{"formula": "NaAtO3", "sg": "Pnma", "xc": "r²SCAN", "average atomic basin volume of sodium from Bader analysis [Å^3]": 7.8, "average atomic basin volume of astatine from Bader analysis [Å^3]": 17.2, "average atomic basin volume of oxygen from Bader analysis [Å^3]": 15.2}
{"formula": "B2 TiCo", "sg": "Pm-3m", "xc": "vdW-DF3-opt2", "shear modulus of a randomly oriented polycrystal [GPa]": 59.2, "polycrystalline elastic modulus E [GPa]": 160, "orientation-averaged Poisson's ratio": 0.347, "c11 [GPa]": 246, "c12 [GPa]": 138, "c13 [GPa]": 138, "measured": "shear modulus = 54 GPa, Young's modulus = 143 GPa, C11 = 203 GPa (rectangular parallelepiped resonance), C12 = 129 GPa (rectangular parallelepiped resonance)"}
{"formula": "TiTaO4", "sg": "Cmmm", "xc": "r²SCAN", "volume per atom [Å³ per atom]": 11.3}
{"formula": "intermetallic Pd3Au12In", "sg": "P4/mmm", "xc": "r²SCAN", "D(E_F) with spin-orbit interaction [per eV per atom]": 0.29}
{"formula": "Ge5C", "sg": "Imm2", "xc": "LDA", "volume per atom [Å³ per atom]": 17.8}
{"formula": "La2O3", "sg": "P-3m1", "case": "temperature: 300", "xc": "Boltzmann equation in PET-MAD, on a structure that the potential relaxed and DFT didn't", "mean lattice thermal conductivity κ_L at room temperature (BTE, machine learning potential) [W m⁻¹ K⁻¹]": 3.64, "lattice thermal conductivity along the most conductive direction at room temperature from the Boltzmann transport equation with a machine-learned potential [W m⁻¹ K⁻¹]": 3.88, "smallest eigenvalue of κ_lat (ML potential, phonon BTE, T = 300 K) [W m⁻¹ K⁻¹]": 3.17, "lattice thermal conductivity anisotropy ratio κ_max/κ_min at room temperature (BTE, machine-learned potential)": 1.23, "isotropic average of κ_l at room temperature in the absence of isotopic disorder (MLFF-based Boltzmann transport calculation) [W m⁻¹ K⁻¹]": 3.65, "mode-averaged relative phonon linewidth ⟨Γ/ω⟩ (MLFF + BTE, 300 K) [%]": 4.03}
{"formula": "Mg2In5", "sg": "I4/mmm", "xc": "r²SCAN", "optical dielectric constant (real part, 633 nm)": -21, "dielectric loss factor ε″ at 633 nm wavelength": 42}
{"formula": "intermetallic CaBi", "sg": "P4/mmm", "xc": "SG4", "DOS within ~0.4 eV of E_F [states/eV per atom]": 0.397}